We ran r2SCAN+rVV10 on Ag2I2Cl5 (space group C2/m) and found that its mean Bader charge (Ag) is 0.69 e, its mean Bader charge (I) is 0.46 e and its mean Bader charge (Cl) is -0.46 e.
We ran HSE06 on Tl2RuCl4F2 (space group C2/m) and found that its theoretical band gap is 1.89 eV.
When NiTcBr6 (space group P-31m) is calculated with r2SCAN+U+rVV10, the formation energy is -0.58 eV per atom.
When the Sc-Hf-Ag compound Sc4HfAg (space group P4/mmm) is calculated with vdW-DF2, the density of states within about 0.2 eV of the Fermi level is 1.772 states/eV per atom.
We ran Hartree-Fock on Zn2Sb2O7 (space group C2/m) and found that its lowest optical phonon at the zone centre (negative if imaginary) is 76.01 cm⁻¹.
We ran r²SCAN on ZnIn2Se4 (space group P-42m) (-2% biaxial strain in the (001) plane) and found that its theoretical smallest direct gap is 1.441 eV. As measured, unstrained ZnIn2Se4 (alloy, I-42m) has a smallest direct gap of 1.82 eV.
We ran HSE06 on Va_O in InGa7O12 (indium gallium oxide) (space group P-1) (site 2i at 0.06 0.27 0.04) (remark: further charges may be stable) and found that its transition level above valence band (+2/0) is 2.62 eV and its transition level below conduction band (+2/0) is 1.31 eV.
When Ba2NbO4 (space group I4/mmm) is calculated with Meep, on r2SCAN, the wire-grid extinction ratio at 193 nm is 20.8 dB and the wire-grid transmittance at 193 nm is 36 %.
When Au2PtPdCa4P4 (space group Imm2) is calculated with PET-OMat-S (machine-learned potential), the transverse speed of sound in a polycrystal is 2.181 km/s and the elastic Debye temperature is 264.4 K.
We ran r²SCAN on PmO3H3 (space group P63/m) and found that its mean electron effective mass is 0.61 electron masses.
We ran PET-OMAD-S (machine-learned potential) on the Ba-Ga-Al compound Ba2GaAl (space group R3m) and found that its lowest optical phonon at the zone centre (negative if imaginary) is 50.16 cm⁻¹.
We ran r²SCAN on the Sr-Y-Rh-In compound SrYRh2In4 (space group Amm2) and found that its elastic constant (C44) is 21.7 GPa, its elastic constant (C55) is 37.7 GPa and its elastic constant (C66) is 62.6 GPa.
When Na2PaBr6 (sodium protactinium bromide) (space group P42/mnm) is calculated with r2SCAN+rVV10, the theoretical band gap is 1.26 eV.
When Sc5Ga3Al (space group P63/mcm) is calculated with r²SCAN, the states at the Fermi level is 0.59 per eV per atom.
We ran r2SCAN+rVV10 with HSE06 band edges on Fm-3m HfN(100)/P63mc MgTe(10-10) (remark: this method failed a lab check: a barrier's change between two metals on one substrate) and found that its electron barrier is 0.813 eV and its hole barrier is 2.30 eV.
When the Ca-Rh-Zn compound Ca3Rh2Zn4 (space group C2/m) is calculated with r²SCAN, the unscreened plasma energy of free electrons is 3.85 eV, the least unscreened plasma energy over polarisations is 3.07 eV, the lowest plasmon is 11.26 eV, the plasmonic quality −ε1/ε2 at 633 nm is 0.39, the sunlight absorbed by an opaque piece is 38 % and the daylight through a 10 nm film is 30 %.
When FeAgClBr3 (space group P1) is calculated with N12, the largest spin moment on one atom is 3.502 μB.
We ran HSE06 on a (010)-oriented surface of GaAlSe3 (gallium aluminum selenide) (space group Cc) (AlSe2 termination above Ga2Se2, from the bulk band edges) and found that its surface ionization energy is 6.03 eV.
We ran r2SCAN shifted to the HSE06 gap + spin-orbit coupling on NaLiTl2I4 (sodium lithium thallium iodide) (space group P2/m) and found that its theoretical onset above band gap is 0.69 eV, its onset of direct absorption at 10 per μm is 3.62 eV, its direct absorption at 589 nm is 0.00 per μm and its efficiency of an ideal solar cell 0.5 μm thick by direct absorption is 2.4 %.
When MnFeS3 (space group P21/m) is calculated with PBEsol+DMFT, the largest lasting moment of a d shell in the paramagnet is 2.372 μB and the largest instantaneous moment of a d shell is 2.824 μB.
When Ga2Ti7O6 (gallium titanium oxide) (space group C2/m) (at 600 K) is calculated with r²SCAN (remark: metallic, and in good metals electrons carry most of the heat; by r2SCAN, their part is 6.8 W/(m K) at 300 K; the lattice part leaves out scattering by electrons, so may be too high), the lattice thermal conductivity (a) is 4.4 W/(m K), the lattice thermal conductivity (b) is 6.5 W/(m K) and the lattice thermal conductivity (c) is 4.5 W/(m K).
We ran r²SCAN on BaRh2Sn2 (space group P21/c) and found that its states at the Fermi level is 0.44 per eV per atom.
We ran r²SCAN on davemaoite (monocalcium silicate) (space group Pm-3m) and found that its electrons per atom (filled shells, Si 3p) is 0.9, its band centre from the valence band top (filled shells, Si 3p) is -6.55 eV, its electrons per atom (filled shells, O 2p) is 5.2 and its band centre from the valence band top (filled shells, O 2p) is -3.33 eV.
We ran r²SCAN on the Ca-La-Mg-Ag compound CaLaMg2Ag4 (space group R-3m) and found that its absorption of a small sphere in water (400 to 700 nm) is 38 μm²/μm³ and its absorption of a small sphere in water (700 to 1350 nm) is 4.3 μm²/μm³.
We ran r2SCAN+rVV10 on LaSnSb (lanthanum tin antimonide) (space group Cmcm) and found that its interband ε2 (0.5 eV) is 74, its interband ε2 (0.75 eV) is 54, its interband ε2 (1 eV) is 44, its interband ε2 (1.25 eV) is 33, its interband ε2 (1.5 eV) is 25 and its interband ε2 (2 eV) is 20.
We ran r²SCAN on SnGa4As2Se (space group I-42m) and found that its theoretical band gap is 0.52 eV.
We ran r²SCAN on Lu2SSeH2 (space group P-3m1) and found that its hole mass (harmonic mean over directions) is 0.230 m_e.
When Sr3TcN3 (space group R-3) is calculated with r²SCAN, the mean Bader charge (Sr) is 1.36 e, the mean Bader charge (Tc) is 1.08 e and the mean Bader charge (N) is -1.62 e.
We ran r2SCAN+U on Mg2Ni2RhO6 (magnesium nickel rhodium oxide) (space group C2/m) and found that its bulk modulus is 153 GPa.
We ran r²SCAN on the Mg-V-Cu compound MgV10Cu7 (space group Amm2) and found that its shear modulus is 56 GPa and its Young's modulus is 148 GPa.
When TiPdAu6 (space group C2/m) is calculated with r²SCAN, the elastic constant (C11) is 212 GPa, the elastic constant (C12) is 151 GPa, the elastic constant (C13) is 123 GPa, the elastic constant (C22) is 190 GPa, the elastic constant (C23) is 136 GPa and the elastic constant (C33) is 217 GPa.
We ran r2SCAN+U on ZnNiRhO4 (zinc nickel rhodium oxide) (space group Imma) and found that its shear modulus is 61.1 GPa, its Young's modulus is 165 GPa, its Poisson ratio is 0.35, its density is 6.50 g/cm³, its hydrostatic bulk modulus is 182 GPa and its universal anisotropy index is 0.30.